Simulation summary

At the r2SCAN with HSE06 band edges level, Gd<sub>Y</sub> in weberite-type Y<sub>3</sub>TaO<sub>7</sub> (space group C222<sub>1</sub>) (4a position with (x, y, z) = (-0.03, 0, 0)) (remark: Its formation energy is below zero at every Fermi level, so either the crystal takes up this defect in bulk, or a competing phase that would limit it isn't listed) shows a number of unpaired non-4f electrons (q = +3) of 1, a number of unpaired non-4f electrons (q = +2) of 0.00, a number of unpaired non-4f electrons (q = +1) of 1, a number of unpaired non-4f electrons (q = 0) of 0.00 and a number of unpaired non-4f electrons (q = -2) of 0.00. According to r²SCAN, CsRb<sub>3</sub>AuICl<sub>2</sub> (space group Pm) has a mean atomic volume of 43 Å3/atom. At the r²SCAN level, BiSc<sub>2</sub>TaO<sub>8</sub> (space group Cmmm) shows a mean polar LO phonon energy of 71 meV. At the r²SCAN level, Sr3YIr8 (space group R3m) shows an ω<sub>p</sub> of 3.07 eV, a Fermi-surface rms average of v<sub>F</sub> of 3.18 ×10⁵ m/s, a λ × ρ<sub>0</sub> of 19.2 ×10⁻¹⁶ Ω m², a lowest plasma frequency ω<sub>p</sub> of 2.73 eV, an ω<sub>p</sub>,max of 3.22 eV and a resistivity scaling figure of merit ρλ for the best axis of 17.9 ×10⁻¹⁶ Ω m². According to BLYP, NbNiPt (space group Pmmm) (superlattice, 1/1 stacking) has a ΔE<sub>f</sub> of -0.5 eV per atom. At the r²SCAN level, Nb<sub>2</sub>FePd (space group P4/mmm) shows a niobium electric field gradient (V<sub>zz</sub>) of -0.87 ×10²¹ V/m², a quadrupole asymmetry parameter for niobium of 0.00, a magnitude of C<sub>Q</sub>(Nb) of 6.74 MHz, a highest-frequency Nb NQR line of 1.12 MHz, an iron electric field gradient (V<sub>zz</sub>) of -0.60 ×10²¹ V/m² and a quadrupole asymmetry parameter for iron of 0.00. According to r²SCAN, half-Heusler TmAuSn has a K/G of 1.90, a longitudinal wave speed c<sub>L</sub> of 3.81 km s⁻¹, a transverse speed of sound of 2.12 km s⁻¹, an average speed of sound of 2.36 km s⁻¹, a Θ<sub>D</sub> of 243 K and a minimum lattice thermal conductivity κ<sub>min</sub> of 0.54 W/mK. At the HSE level, C<sub>2</sub>H<sub>13</sub>NO<sub>12</sub>Se<sub>2</sub>U (space group P-1) shows a calculated bandgap of 4.8 eV. At the r2SCAN+rVV10 shifted to the HSE06 gap level, Ag<sub>2</sub>SnGeSe<sub>4</sub> (space group Pmn2<sub>1</sub>) shows a zero-frequency electronic refractive index of 3.16, an electronic contribution to the dielectric constant of 9.97, a double refraction at long wavelengths of 0.980, an optical birefringence at 589 nm of 0.806 and an optical absorption edge at 1 μm⁻¹ (direct transitions only) of 1.71 eV. Measurements on YOF (R-3m) find a band gap of 7.2 eV (powder). According to DD-RSH-CAM with spin-orbit coupling, cubic YOF (space group F-43m) has a calculated bandgap of 9.4 eV. At the HSE level, H<sub>i</sub> in BN (space group F-43m) shows a magnetic moment (q = +1) of 0 Bohr magnetons, a magnetic moment (q = 0) of 1 Bohr magnetons and a magnetic moment (q = -1) of 0 Bohr magnetons. According to GGA-PBEsol, Pb<sub>2</sub>CdSeTe<sub>2</sub>(11-20) (space group P3m1) (6.6 Å thick layer) has a surface electron affinity χ of 4.1 eV.